According to PBE0, Er3Al5O12 (Ia-3d) (remark: 4f levels left out) has a calculated band gap of 7.22 eV.
According to r2SCAN, Y3MgAg2 (P4/mmm) has a calculated band gap of 0.00 eV.
According to HSE06, ilmenite-type MgGeO3 (No. 148) has a calculated band gap of 5.94 eV. When MgGeO3 (Pbca) is measured, the optical gap is 5.68 eV (polycrystal, 295 K, diffuse reflectance).
At the HSE06 level, BiAlS2 (C2/c) shows a calculated band gap of 0.00 eV.
At the optB88-vdW level, Ca2PtPd (P4/mmm) (remark: doubtful: it relaxed to a cell whose proportions differ from the given one's by over 8%) shows a calculated band gap of 0.00 eV.
At the HSE06 level, Ti2VC2 (R-3m) shows a calculated band gap of 0.00 eV.
According to HSE06, Na2ErSbS4 (No. 10) (remark: 4f levels left out) has a calculated band gap of 2.11 eV.
At the HSE06 level, chalcopyrite CdSnAs2 shows a calculated band gap of 0.28 eV. As measured, CdSnAs2 (I-42d) has a band gap of 0.26 eV.